{"compound": "tetragonal ScCo2Ni4", "space_group": "I4/mmm, tetragonal", "method": "r²SCAN", "ρλ figure of merit along the worst transport axis [×10⁻¹⁶ Ω m²]": 11.5, "degree of transport spin polarisation [%]": 29}
{"compound": "Ca6Cu3Ge5", "space_group": "Cm", "method": "r²SCAN", "avg. Bader vol. (Ca) [Å^3]": 14.6, "avg. Bader vol. (Cu) [Å^3]": 20.3, "avg. Bader vol. (Ge) [Å^3]": 31.9}
{"compound": "cubic VCrRu2", "space_group": "Fm-3m, cubic", "method": "r²SCAN", "remark": "the magnetic order is undecided", "net magnetization [μ_B/atom]": 0.0}
{"compound": "orthorhombic lanthanum iron oxide", "space_group": "Pnma, orthorhombic", "method": "r2SCAN+U", "ΔE_f [eV/atom]": -2.8, "measured": "formation enthalpy -1351 kJ/mol, or -2.801 eV/atom (compiled experimental thermochemistry)"}